DFT results

compound	symmetry	system	method	remark	volume [A^3/atom]	experiment
Ir3Co4	P-1	-	PBEsol	-	11.9	-
YNi2B2	C2/c	-	r2SCAN	-	12.0	-
Ni2FeMo	I-4m2	-	r2SCAN	-	11.9	-
C19H11BrN2O3	P-1	-	r²SCAN+rVV10	-	11.1	-
Al4NAs3	Amm2	(001) plane strained biaxially by +0.5%	GFN1-xTB (tight binding)	doubtful: it relaxed to a cell whose proportions differ from the given one's by over 8%	18.2	-
CAsON2S2F5	P21/c	-	r2SCAN	-	14.9	volume = 14.87 Å³/atom (diffraction)
Nb4TaTi	C2/m	-	r2SCAN	-	17.8	-
dolomite CaMgC2O6	-	-	r²SCAN+rVV10	-	10.5	volume = 10.71 Å³/atom (diffraction)
BiSr3Br3	Pm-3m	-	SG4	-	37.7	-
V2MnNiIr2Al2	P-4m2	-	r2SCAN	-	13.2	-
AlGaScN3	I4mm	-	PBEsol	-	9.7	-
EuSi2	P6/mmm	-	PBEsol+U	not the ground state	20.4	volume = 21.24 Å³/atom (diffraction)
ScAg2AsSe4	Imma	-	r2SCAN	-	21.7	-
CTe2	Pa-3	pressure: 3 GPa	PET-OMat-S+D3(BJ) (machine-learned potential)	-	27.3	-
VCdBr4	C2/m	-	HSE06+D3(BJ)	-	26.2	-
BaLa2Fe	R3m	-	BEEF-vdW	-	36.6	-
Mn5W	F-43m	-	r2SCAN	-	12.8	-
IrSi2	Pnnm	-	optB88-vdW	-	15.9	-
Cu4Pd2Ti	C2/m	-	BEEF-vdW	-	13.8	-
V6MgO5F19	P1	-	r²SCAN+U+rVV10	-	12.4	-
SnAgSc	Amm2	-	r2SCAN	-	20.9	SnAgSc (P-62m): volume = 20.94 Å³/atom (293 K, diffraction)
MnCrSc	Amm2	-	r2SCAN	-	17.6	-
Au4AgLa5	P4/mmm	-	r2SCAN	-	27.1	-
Ni5Fe2Si	Pbam	-	r2SCAN	-	11.0	-